DFT results

HgNa<sub>2</sub>O<sub>2</sub> (I4/mmm, #139) by DFT-r2SCAN -> calculated bandgap 2.06 eV
Cs<sub>2</sub>F<sub>6</sub>Sn (P-3m1, #164) by DFT-HSE06 -> calculated bandgap 8.11 eV
Ra<sub>2</sub>S<sub>4</sub>Si (Pnma, #62) by r²SCANh -> calculated bandgap 4.30 eV
BLiMgN<sub>2</sub> (I-4m2, #119) by DD-r²SCANH -> calculated bandgap 5.26 eV
Ba2ScO3F (P4/nmm) by DFT-PBE -> calculated bandgap 3.55 eV
Lu<sub>4</sub>ReTe<sub>2</sub> (I4/mcm, #140) by DFT-PBEsol -> calculated bandgap 0.00 eV
scheelite-type CaO<sub>4</sub>W, (001) slab, 8.6-Å-thick slab by HSE06@PBE -> calculated bandgap 5.81 eV
Cs<sub>2</sub>MgSi<sub>4</sub> (F-43m, #216) by DFT-HSE06 -> calculated bandgap 2.25 eV
CoAl3O6 (R3) by DFT-HSE06 -> calculated bandgap 4.77 eV
Cl<sub>4</sub>I<sub>2</sub>PtRb<sub>2</sub> (I4/mmm, #139) by r²SCAN+rVV10 -> calculated bandgap 0.85 eV
MoTi (Cmme, #67) by DFT-PBEsol -> calculated bandgap 0.00 eV
KTe<sub>2</sub>Tl (I4/mcm, #140) by HSEsol -> calculated bandgap 0.70 eV
BaI<sub>2</sub> (P-62m, #189) by DFT-HSE06 -> calculated bandgap 3.96 eV
Cu3PSe3S (Pmn21) by DD-r²SCANH with spin-orbit coupling -> calculated bandgap 1.18 eV
RbTlBi2O4 (P1) by DFT-HSE06 -> calculated bandgap 2.80 eV
Al<sub>2</sub>As<sub>3</sub>B (I-4m2, #119), under biaxial strain of -0.5% in the (110) plane by DFT-PBEsol -> calculated bandgap 0.64 eV
CdMgO<sub>6</sub>Sn<sub>2</sub> (R3, #146) by HSE06@PBE -> calculated bandgap 3.11 eV
HNiO<sub>2</sub> (C2/c, #15) by r²SCAN+U -> calculated bandgap 0.73 eV [measured: HNiO2 (phase not stated): optical gap 1.75 eV (approximate, n-type, charged electrode material, optical absorption)]
F<sub>6</sub>GaLiRb<sub>2</sub> (Fm-3m, #225) by DFT-r2SCAN -> calculated bandgap 7.42 eV
CFO<sub>3</sub>PbRb (P-6m2, #187) by DD-r²SCANH with spin-orbit coupling -> calculated bandgap 5.49 eV [measured: band gap 4.1 eV (powder, 295 K, diffuse reflectance absorption edge)]
HoPd₄Ge₃ (P4/mmm) by DFT-r2SCAN (remark: 4f levels left out) -> calculated bandgap 0.00 eV
InMg<sub>2</sub> (I4<sub>1</sub>/amd, #141) by DFT-PBEsol -> calculated bandgap 0.00 eV [measured: InMg2 (P-62m): band gap 0 eV (a metal, no gap)]
Cl<sub>2</sub>Pt<sub>3</sub>S<sub>2</sub> (Immm, #71) by DFT-HSE06 -> calculated bandgap 1.82 eV
LiZn3AsSe2 (Imm2) by DFT-HSE06 -> calculated bandgap 1.82 eV